Simulation summary

At the DFT-r2SCAN level, tetragonal KLa₂PtO₅ [P4/mbm, tetragonal] shows a hole effective mass in the ab plane of 5.5 mₑ and a hole eff. mass (c direction) of 5.7 mₑ.

At the r2SCAN+rVV10 level, orthorhombic Np₂OBr₈ [Immm, orthorhombic] shows an E_hull of 111 meV per atom, a cohesion energy of 3.72 eV atom⁻¹, a ρ_calc of 4.72 g/cm^3 and an E_form (SOC) of -1.507 eV atom⁻¹.

According to DFT-r2SCAN, langasite-type Sr₃Ga₃TaSi₂O₁₄ (at T = 300 K) has a κ_L ∥ a (within one 100 nm grain) of 1.2 W m⁻¹ K⁻¹, a lattice thermal conductivity along the b axis within a single 100 nm grain of 1.2 W m⁻¹ K⁻¹ and a lattice thermal conductivity κ_L of an individual 100 nm crystallite along the c axis of 2.0 W m⁻¹ K⁻¹.

According to HSE06+D3(BJ), a substitutional P impurity at the Te site (site 3 of 3) in monoclinic ZrTe₃ [P2₁/m, monoclinic] (on 1 of 24 sublattice sites) has an electronic DOS in a window of about ±0.4 eV centered on the Fermi energy of 0.233 states/eV per atom.

According to DFT-PBEsol, a (110)-oriented monoclinic BaAg₃Sb₂ surface [C2/m, monoclinic] (film thickness 8.8 Å) has an electronic DOS in a window of about ±0.2 eV centered on the Fermi energy of 0.234 states/eV per atom.

At the r2SCAN+rVV10 and r2SCAN level, BaAg2SiSe2S2 [C2] shows a highest thickness-shear piezoelectric coupling K² of 1.5 %, a maximum e_31,f of a clamped film of 0.25 C/m2 and a maximum energy harvesting figure of merit of 0.58 GPa.

At the DFT-HSE06 level, orthorhombic ordered Mg₀.₇₅Hg₀.₂₅S₀.₇₅Se₀.₂₅ [Amm2, orthorhombic] shows an average volume per atom of 24.3 Å3/atom.

At the r2SCAN+rVV10 level, C19H16O3 [P-1] shows an average QTAIM charge of C of 0.14 e, an average QTAIM charge of H of 0.05 e and an average QTAIM charge of O of -1.18 e.

According to DFT-r2SCAN, orthorhombic LiO₃ [Imm2, orthorhombic] has an average volume per atom of 9.7 Å3/atom. Experimentally, LiO3 (Imm2) has a volume of 9.78 Å³/atom (diffraction).

At the r2SCAN+rVV10 level, TaSb3S8 [R-3m] (at 300 K) shows a median velocity of phonons carrying heat along the best-conducting direction of 2.5 km s⁻¹ and a median phonon scattering time for heat-carrying modes in the direction of best heat conduction of 16 ps.

At the DFT-r2SCAN level, triclinic CuMgP₂O₇ [P1̄, triclinic] (at T = 300 K) shows a κ_L ∥ a (within one 100 nm grain) of 3.4 W m⁻¹ K⁻¹, a lattice thermal conductivity along the b axis within a single 100 nm grain of 3.9 W m⁻¹ K⁻¹ and a lattice thermal conductivity κ_L of an individual 100 nm crystallite along the c axis of 2.9 W m⁻¹ K⁻¹.

At the r2SCAN + SOC level, trigonal SrMg₅Bi₄ [P3̄m1, trigonal] (remark: The undoped crystal's own electrons and holes change the coefficient by 10 μV/K or more up to 10¹⁹ per cm³ at 300 K, up to 10²⁰ at 600 K and up to 10²⁰ at 900 K, and the second set's often at heavier doping and lower temperature too. Those values, of which some even have their sign reversed, hang on the gap, and on giving electrons and holes the same relaxation time. r2SCAN usually makes a gap too narrow. HSE06 gives these bands no gap) shows a thermoelectric power of the undoped crystal at 300 K of -71 uV/K, a thermoelectric power of the undoped crystal at 600 K of -88 uV/K and a thermoelectric power of the undoped crystal at 900 K of -82 uV/K.

At the DFT-r2SCAN level, trigonal ordered In₀.₅Al₀.₅N [P3m1, trigonal] (under 2 GPa) shows a softest optical mode frequency at q = 0 (negative if unstable) of 150.2 1/cm, a directionally averaged lattice thermal conductivity κ_L at 300 K of 96.24 W m⁻¹ K⁻¹, a κ_lat ⊥ c at 300 K of 104.6 W m⁻¹ K⁻¹, a κ_ph ∥ c at 300 K of 79.52 W m⁻¹ K⁻¹ and a direction-averaged lattice contribution to the thermal conductivity at 300 K with every element isotopically pure of 97.36 W m⁻¹ K⁻¹.

According to DFT-r2SCAN, a (211)-oriented cubic Mn surface [I4̄3m, cubic] (terminated by 4 Mn (out of 6 Mn), with 2 Mn beneath) has a work function φ of 4.06 eV. As measured, Mn (I-43m) has a work function of 4.1 eV (photoelectric).

According to DFT-r2SCAN, hexagonal La₃AuIn₃Ge₂ [P6̄2m, hexagonal] has a Ge-4p N(E_F) per eV per Ge atom of 0.33.

According to DFT-HSE06, C6H20Cl4N4 [C2/m] has a calculated E_g^dir of 5.35 eV and a calculated band gap with SOC of 5.19 eV.

At the r2SCAN with the coupling to phonons level, LaRhPdGe2 [P4/nmm] shows a γ (r2SCAN) of 12.33 mJ/(mol K²).

At the DFT-r2SCAN level, TmMoO4Cl [C2/m] shows a number of electrons in occupied 5d states per Tm atom of 1.2, a VBM-referenced center of mass of the occupied Tm 5d partial DOS of -3.31 eV, a number of electrons in occupied 4d states per Mo atom of 3.4, a VBM-referenced center of mass of the occupied Mo 4d partial DOS of -4.72 eV, a number of electrons in occupied 2p states per O atom of 4.7 and a VBM-referenced center of mass of the occupied O 2p partial DOS of -3.03 eV.

According to r2SCAN+rVV10, orthorhombic YSbO₃ [Pnma, orthorhombic] has a net spin moment of 0.00 μ_B/atom.

At the r2SCAN+U level, triclinic Cu₂Mn(PO₄)₂ [P1, triclinic] shows a calculated band-gap energy of 1.26 eV.

According to r2SCAN+D3(BJ), monoclinic TiPt₂S₂Se₄ [C2/m, monoclinic] has a softest optical mode frequency at q = 0 (negative if unstable) of -113.0 1/cm.

At the r2SCAN+U level, 6H-Ba₃CoSb₂O₉ shows a net spin moment of 0.00 μ_B/atom. As measured, it has a saturation moment per atom of 0.1287 μB (single crystal, in a saturating field, in the basal plane, 1.3 K, pulsed-field magnetization above the 31.9 T saturation field).

According to DFT-r2SCAN, triclinic C₅H₁₅NO₆P₂ [P1̄, triclinic] has a r2SCAN gap without SOC of 6.82 eV.

At the DFT-r2SCAN level, orthorhombic Ti₆CuGa₅ [Cmmm, orthorhombic] shows a DOS at the Fermi level of 0.62 per eV per atom.